According to HSE06, CsNa2TiBr6 (P1) has a theoretical band gap of 2.64 eV.

According to GW (G0W0 from r²SCAN), Mg6NiO8 (Fm-3m) has a theoretical band gap of 4.08 eV.

At the HSE06 level, V6CrOsRu4 (No. 71) shows a theoretical band gap of 0.00 eV.

At the HSE06 level, ilmenite-type cadmium metastannate shows a theoretical band gap of 2.80 eV. Experiment gives it a band gap of 3.07 eV (ilmenite).

At the HSE06 level, MoNi5Rh6 (No. 65) shows a theoretical band gap of 0.00 eV.

At the PBEsol+DMFT level, Ti5CN4 (P-6m2) shows a theoretical band gap of 0.00 eV.

At the r²SCAN+U level, Rb4CuSi2O7 (P-1) shows a theoretical band gap of 2.18 eV.

At the HSE06+D3 level, silver indium telluride (No. 122) shows a theoretical band gap of 1.12 eV. Measurements on AgInTe2 (I-42d) find a band gap of 0.95 eV (chalcopyrite, thermal gap at 0 K).

At the r2SCAN level, BaSrPbTiO6 (No. 82) shows a theoretical band gap of 2.05 eV.

According to HSE06, Tl3Pr2DyTe6 (No. 12) (remark: 4f levels left out) has a theoretical band gap of 0.94 eV.

According to r2SCAN, Ni5Zn2GeB2 (P4/mbm) has a theoretical band gap of 0.00 eV.

At the LDA level, Na2TaBr6 (No. 225) shows a theoretical band gap of 0.00 eV.

According to HSE06, SrPt(PO4)2 (No. 12) has a theoretical band gap of 3.43 eV.

At the HSE06 level, YCu2ScTeSe3 (No. 156) shows a theoretical band gap of 1.39 eV.

At the HSE06 level, K3NaTl4Br8 (No. 166) shows a theoretical band gap of 3.96 eV.

At the HSE06 level, BaMn2AsN2 (No. 2) shows a theoretical band gap of 0.62 eV.

At the HSE06 level, Ca4PbTe5 (No. 139) (at 1 GPa) shows a theoretical band gap of 1.69 eV.

At the HSE06 level, MnZn3O4 (No. 215) (remark: doubtful) shows a theoretical band gap of 1.40 eV.

According to r2SCAN, chopinite tribasic magnesium phosphate has a theoretical band gap of 6.17 eV.

At the HSE06 level, PbNp2O8 (No. 12) shows a theoretical band gap of 2.11 eV.

According to r²SCAN0, Zn3S2Se (No. 36) has a theoretical band gap of 4.17 eV.

According to r2SCAN, BaMg4Si3 (No. 123) has a theoretical band gap of 0.00 eV.

At the PBEsol level, ScAl6GaP8 (No. 156) shows a theoretical band gap of 1.11 eV.

At the GW (G0W0 from r²SCAN) level, ScAlCO (No. 186) shows a theoretical band gap of 2.58 eV.

At the RS-DDH level, GdOH (No. 166) shows a theoretical band gap of 3.97 eV.

According to r²SCAN+rVV10, C17H14N4S (No. 4) has a theoretical band gap of 2.16 eV.

At the r2SCAN level, KNa2NiO2 (No. 14) shows a theoretical band gap of 0.92 eV.

According to HSE06, CaSiTeO6 (No. 163) has a theoretical band gap of 5.51 eV.

At the HSE06 level, ErHCl (R-3m) (remark: 4f levels left out) shows a theoretical band gap of 0.00 eV.

At the r2SCAN level, Ba8Au2P (No. 12) shows a theoretical band gap of 0.00 eV.

At the PBEsol level, fergusonite yttrium niobate (No. 15) shows a theoretical band gap of 3.55 eV. In experiments on YNbO4 (C2/c), the band gap is 4.55 eV (monoclinic fergusonite, powder, UV-vis diffuse reflectance).

At the HSE06 level, MgY3C (No. 221) (+3% [110] uniaxial strain, lateral dimensions fixed) shows a theoretical band gap of 0.00 eV.